TiNbAs (space group P4/nmm); r²SCAN; density 7.36 g/cm³; energy above competing phases 96 meV/atom; cohesive energy 5.38 eV/atom; states at Fermi level 0.60 per eV per atom
SrPb (space group Pm-3m); LDA; volume 32 Å³/atom; vs measured: SrPb (Cmcm): volume 35.66 Å³/atom (diffraction)
Sr2MnZrO6 (space group Fm-3m); r²SCAN+U; energy of formation -3.1 eV/atom
AlB2-type ZrB2 (space group P6/mmm), -2.4% biaxial strain in the (11-20) plane; r²SCAN; theoretical band gap 0.0 eV